Computed values

Within r2SCAN, Sn$_{2}$In$_{2}$LaBa (#164) is found to have a 450 nm reflectance of 48 %, a 550 nm reflectance of 47 %, a 633 nm reflectance of 46 % and a 650 nm reflectance of 46 %.

chalcopyrite SnZnP$_{2}$ (#122) was studied in HSE06, where its calculated band gap E$_{g}$ equals 1.68 eV. Experiment gives SnZnP2 (I-42d) a band gap of 1.6 eV (chalcopyrite).

Ti2TaNb3Mo10 (Pmmm) was studied in r2SCAN, where its D(E) averaged from about 0.4 eV below to about 0.4 eV above E$_{F}$ equals 0.780 states/eV per atom and its mixing energy relative to TiTa$_{2}$Mo$_{5}$ and TiNb$_{2}$Mo$_{5}$ in the I4/mmm structure equals -0.308 meV per atom.

BeAg2I3Br (Cm) was studied in PET-OMAD-S (machine-learned potential), where its atomic volume equals 32.3 Å3/atom.

the rhombohedral MgAl$_{2}$Se$_{4}$(0001)/cubic barium selenide (100) interface was studied in r²SCAN+rVV10, where its work per unit area to separate the interface into two free surfaces equals 0.26 J m-2, its minimum interfacial distance equals 3.80 angstrom and its interfacial dipole energy equals 0.01 eV.

Within r²SCAN+rVV10, CeAg2HgCl8 (P2/m) is found to have an electron DOS mass m$_{de}$ of 35 m₀, a CB effective density of states at 300 K of 5.3e+21 cm^-3, a CB1–CB2 separation of 0.12 eV, a m$_{h}$* of 2.8 m₀, a hole density-of-states effective mass of 5.6 m₀ and an effective density of states in the valence band at 300 K of 3.3e+20 cm^-3.

Mg migration by the vacancy mechanism in rutile MgF2 (P42/mnm) (charge: 2, path: the easiest) was studied in r²SCAN on a learned potential's paths, where its diffusion barrier equals 1.12 eV.

Within r²SCAN+D3(BJ), an isolated sheet of tolbachite (CuCl$_{2}$) (3 layers thick) is found to have a surface EA of 6.39 eV.

Ra$_{3}$SiO$_{5}$ (#140) was studied in r2SCAN, where its energy separation ΔE to the next valence band equals 0.00 eV.

Within r2SCAN, the (001) surface of ScTi(BO3)2 (P21/c) is found to have a surface energy σ of 0.96 J m-2.

zinc-blende AlAs (ε$_{biax}$ = -0.75% in the (001) plane) was studied in HSE06, where its calculated band gap E$_{g}$ equals 2.06 eV. As measured, unstrained AlAs (F-43m) has a band gap of 2.2 eV (0 K).

Holes in Ba2RuH6 (Fm-3m) was studied in HSE06+SOC (remark: The holes are so heavy that they may hop rather than move in bands, which the calculation assumes), where its Seebeck coefficient (1e+18 cm⁻³ doping, 300 K) equals 732 uV/K, its Seebeck coefficient (1e+19 cm⁻³ doping, 300 K) equals 534 uV/K, its Seebeck coefficient (1e+20 cm⁻³ doping, 300 K) equals 338 uV/K and its Seebeck coefficient (1e+21 cm⁻³ doping, 300 K) equals 159 uV/K.

Within rev-vdW-DF2, PtSnS$_{2}$Se$_{2}$ (#164) is found to have a calculated band gap E$_{g}$ of 0.00 eV.

Within PBEsol, Al$_{5}$As$_{3}$Se$_{3}$ (#25) (under 1 GPa pressure) is found to have an electron effective mass m* of 0.30 m₀.

Ba2HgTe2F2 (P-4m2) was studied in r²SCAN+rVV10, where its Ba–F nearest-neighbor distance equals 2.66 angstrom and its Hg–Te nearest-neighbor distance equals 2.85 angstrom.

Ga$_{4}$NiY (#63) was studied in r2SCAN, where its ε′(633 nm) equals -3.6 and its imaginary permittivity ε″ at 633 nm equals 27.

Within SCAN, TiAg (P4/mmm) is found to have a D(E) averaged from about 0.2 eV below to about 0.2 eV above E$_{F}$ of 1.277 states/eV per atom and a mean Fermi speed of 3.868 10⁵ m/s.

Zn$_{2}$Cd$_{2}$Te$_{3}$Se (#5) was studied in HSE06+D3, where its calculated E$_{g}$^dir equals 1.86 eV, its calculated fundamental gap including spin–orbit effects equals 1.62 eV, its mass per unit volume equals 5.88 g cm⁻³ and its decomposition energy (negative if stable) equals 22 meV per atom.

Within HSE06, an interstitial H atom in MoHoB$_{4}$ (#55) (remark: 4f levels left out) is found to have a (+/0) CTL above the VBM of 0.51 eV and a (+/0) CTL below the CBM of 0.00 eV.

Ni3ZrO5 (Pc) was studied in r²SCAN+U, where its formation energy from the elements equals -2.06 eV/atom.

HfNbAu (P4/nmm) was studied in r2SCAN, where its shear modulus G equals 56.6 GPa, its Young's modulus equals 152 GPa, its Poisson's ratio (μ) equals 0.34, its mass per unit volume equals 13.7 g cm⁻³, its bulk modulus equals 158 GPa and its elastic anisotropy index Aᵁ equals 0.13.

C$_{13}$H$_{14}$N$_{2}$O$_{3}$ (#4) was studied in r²SCAN+rVV10, where its n(C 2p) per atom summed over filled states equals 2.7, its C 2p-band center vs. VBM (occupied states) equals -4.85 eV, its n(H 1s) per atom summed over filled states equals 0.7, its H 1s-band center vs. VBM (occupied states) equals -5.09 eV, its n(O 2p) per atom summed over filled states equals 4.4 and its O 2p-band center vs. VBM (occupied states) equals -4.06 eV.

Within r²SCAN+rVV10, CoMgLa$_{2}$Sb (#123) is found to have a free-carrier plasma frequency of 3.07 eV, an RMS Fermi velocity of 4.74 ×10⁵ m/s, a ρλ of 26.6 ×10⁻¹⁶ Ω m², a lowest free-carrier plasma energy of 2.90 eV, a maximum plasma energy ħω_p of 3.15 eV and a resistivity–mean free path product along the best axis of 26.0 ×10⁻¹⁶ Ω m².

Within PBEsol, RhVNb$_{2}$ (#123) is found to have a direction-averaged resistivity scaling figure of merit (ρ$_{0λ}$) of 10.89 10⁻¹⁶ Ω m², an ab-plane ρ × λ of 9.461 10⁻¹⁶ Ω m², a ρ$_{0λ}$ along c of 15.61 10⁻¹⁶ Ω m², an isotropic Poisson ratio (VRH) of 0.393, an aggregate compressional wave velocity V$_{P}$ of 5.567 km s⁻¹ and a v$_{t}$ (polycrystal) of 2.336 km s⁻¹.